DFT results

WBrCl3 (space group P-1); r²SCAN+U+rVV10; ΔE to next VB (same spin): 0.11 eV
titanium tungsten phosphide (Ti2WP2) (space group P4/mbm); rev-vdW-DF2; DOS within ~0.2 eV of E_F: 0.552 states/eV per atom
potassium plutonium chloride (KPu2Cl6) (space group P-31m); r²SCAN+rVV10; mean atomic volume: 32.3 Å3/atom
Pb3S2Se (space group Cmcm); HSE06 hybrid DFT (remark: doubtful: it includes the strain energy of another functional's geometry); enthalpy of formation: -0.56 eV/atom
lanthanum iron phosphide (LaFe2P2) (space group I4/mmm); r2SCAN meta-GGA; maximum atomic magnetic moment μ_max: 2.35 μ_B; spontaneous magnetization: 0.00 T; magnitude of the spin polarisation P at the Fermi energy: 0.00 %; E(lowest non-FM order) − E(FM): -111 meV per magnetic atom
intermetallic YPt2In7 (space group I4/mmm); r2SCAN meta-GGA (remark: metallic, and in good metals electrons carry most of the heat); B/G: 2.29; longitudinal sound velocity: 3.70 km s⁻¹; transverse sound velocity: 1.95 km s⁻¹; mean acoustic wave velocity: 2.18 km s⁻¹; Debye temperature: 227 K; κ_ph,min: 0.52 W/m-K
intermetallic ZrNb2Fe4Co (space group R3m), (11-23)-oriented surface; r2SCAN meta-GGA; specific surface energy: 2.57 J m⁻²
β-Si3N4, complex formed by a titanium atom occupying a silicon lattice site and a boron atom occupying a silicon lattice site (Ti_{Si}–B_{Si}); HSE06 hybrid DFT; association energy ((B_{Si}-Ti_{Si})⁰ from B_{Si}⁰ + Ti_{Si}⁰, positive if bound): 0.20 eV; association energy ((B_{Si}-Ti_{Si})⁻¹ from B_{Si}⁻¹ + Ti_{Si}⁰, positive if bound): 0.22 eV; association energy ((B_{Si}-Ti_{Si})⁻² from B_{Si}⁻¹ + Ti_{Si}⁻¹, positive if bound): -0.27 eV
scandium gallium tin nitride (Sc4GaSnN) (space group Cmcm); r2SCAN meta-GGA; EFG tensor eigenvalue V_zz for N: 2.54 ×10²¹ V/m²; asymmetry parameter of the electric field gradient at N: 0.01; magnitude of the N quadrupole coupling constant: 1.26 MHz; highest N NQR frequency: 0.947 MHz
melt-quenched amorphous Zr18.3Hf9La7.3O65.5; r²SCAN with HSE06's shift (remark: a learned potential made the glass); computed optical band gap (Tauc): 5.239 eV; RI at 633 nm: 2.126
In0.1Sc0.9TaO4 (space group P2/c), statistically disordered mixed crystal; HSE06 hybrid DFT; computed VBM–CBM gap: 5.79 eV
rubidium indium phosphide (Rb3InP2) (space group P-1); r²SCAN+rVV10; distance to the convex hull: 5 meV per atom; cohesion energy: 2.54 eV/atom; theoretical density: 3.50 g cm⁻³
TiMnIr2 (space group P4/mmm); r2SCAN meta-GGA (remark: metallic, and in good metals electrons carry most of the heat); B/G: 2.13; longitudinal sound velocity: 5.19 km s⁻¹; transverse sound velocity: 2.79 km s⁻¹; mean acoustic wave velocity: 3.12 km s⁻¹; Debye temperature: 382 K; κ_ph,min: 1.0 W/m-K
tin sulfide (SnS2) (space group I-42d); r²SCAN+rVV10 shifted to the HSE06 gap; refractive index n (λ → ∞): 2.39; ion-clamped dielectric constant: 5.70; real part of the complex refractive index at 589 nm: 2.55; long-wavelength Δn: 0.030; double refraction for 589 nm light: 0.018; Abbe number (ν_d): 10; vs expt.: SnS2 (CdI2 type, P-3m1): size of the birefringence 0.69 (single crystal, at 690 nm); SnS2 (P-3m1): refractive index 2.85 (in the basal plane), electronic permittivity 7.6 (in the basal plane, infrared reflectivity)
intermetallic ErNiAl (space group P-62m); GGA-PBEsol; mean atomic volume: 17.2 Å3/atom
zinc titanium oxide (Zn2TiO4) (space group Imma); r2SCAN meta-GGA; ∂E_g/∂p: -4.5 meV/GPa; computed volumetric deformation potential of the energy gap: 0.79 eV; computed volume deformation potential of the minimum direct band gap: 1.38 eV; B: 176 GPa; vs expt.: Zn2TiO4 (alloy, Fd-3m): bulk modulus 162 GPa (synchrotron XRD in a diamond-anvil cell)
strontium calcium magnesium phosphide (SrCaMgP2) (space group Cmc21); HSE06 + SOC; intrinsic thermopower at 900 K: -361 μV/K
Ti2Ni5Pt (space group Pbam); r2SCAN meta-GGA; plasma energy: 2.33 eV; root-mean-square Fermi velocity: 3.71 ×10⁵ m/s; resistivity–mean free path product (ρλ): 43.0 ×10⁻¹⁶ Ω m²; minimum plasma frequency: 2.18 eV; ħω_p (max): 2.44 eV; product of resistivity and electron mean free path along the most favourable axis: 39.6 ×10⁻¹⁶ Ω m²
intermetallic FeNi12Sn3 (space group P4/mmm); r2SCAN meta-GGA; shortest Fe–Ni bond length: 2.46 Å; shortest Ni–Ni bond length: 2.46 Å; shortest Ni–Sn bond length: 2.59 Å
intermetallic Sc5Pd2In4 (space group Pbam); r2SCAN meta-GGA; magnetic moment: 0.00 μB/atom
C28H22Cd3O20P4 (space group P-1); r²SCAN+rVV10; distance to the convex hull: 165 meV per atom; cohesion energy: 5.18 eV/atom; theoretical density: 2.37 g cm⁻³
aluminum hafnium nitride (Al39HfN40) (space group Cm); r2SCAN meta-GGA (remark: the magnetic order is undecided); magnetic moment: 0.01 μB/atom
CsSiB3O7 (space group Pna21); r2SCAN meta-GGA (remark: signs depend on the cell's orientation); second-order nonlinear coefficient d33: 0.81 pm/V; second-order nonlinear coefficient d32: -0.60 pm/V; second-order nonlinear coefficient d31: -0.22 pm/V
monoclinic RbTaO3 (space group C2/m), tungsten atom occupying a tantalum lattice site (W_{Ta}), atomic position 4i: 0.26, 0, 0.7; DD-RSH-CAM; E(0/+1) - E_VBM: 4.55 eV; E_CBM - E(0/+1): 2.44 eV; E(-1/0) - E_VBM: 6.21 eV; E_CBM - E(-1/0): 0.78 eV
PdGeS (space group Pca21), (010) biaxial strain, ε = +0.75%; optPBE-vdW; elastic strain energy: 1.277 meV per atom; average in-plane normal stress (+ tensile, − compressive): 1.618 GPa
La2RuRh3Ge4 (space group P-4m2); r2SCAN meta-GGA; modulus of elasticity in shear: 72.8 GPa; Young modulus: 183 GPa; Poisson's ratio: 0.26; theoretical density: 8.69 g cm⁻³; B: 125 GPa; elastic anisotropy (universal index): 0.28
potassium calcium tantalum oxide (K2CaTa2O7) (space group I4/mmm); r2SCAN meta-GGA; distance to the convex hull: 9 meV per atom; cohesion energy: 6.27 eV/atom; theoretical density: 5.80 g cm⁻³; formation energy per atom including spin-orbit coupling: -2.969 eV/atom
A15 Nb3Ir; r2SCAN meta-GGA; imaginary part of the dielectric constant due to interband transitions at 0.5 eV: 76; imaginary part of the dielectric constant due to interband transitions at 0.75 eV: 76; imaginary part of the dielectric constant due to interband transitions at 1 eV: 66; imaginary part of the dielectric constant due to interband transitions at 1.25 eV: 46; imaginary part of the dielectric constant due to interband transitions at 1.5 eV: 43; imaginary part of the dielectric constant due to interband transitions at 2 eV: 35
intermetallic SrPt3Al9 (space group R32); r2SCAN meta-GGA; stiffness coefficient c11: 213 GPa; stiffness coefficient c12: 79.6 GPa; stiffness coefficient c13: 49.1 GPa; stiffness coefficient c33: 235 GPa; stiffness coefficient c44: 65.4 GPa; stiffness coefficient c14: 0.0 GPa
ScInN2 (space group Pna21), (320) surface; r2SCAN meta-GGA; specific surface energy: 1.62 J m⁻²
Pb8HfZr4Ti3O24 (space group I4mm); r²SCANh; magnetic moment: 0.00 μB/atom
Tl2AgICl4 (space group P2/m); r²SCAN+rVV10 shifted to the HSE06 gap; computed absorption onset relative to the band gap: 0.22 eV; direct absorption coefficient at 589 nm: 0.00 per μm; theoretical maximum power conversion efficiency of a 0.5 μm thick solar cell from direct absorption: 8.8 %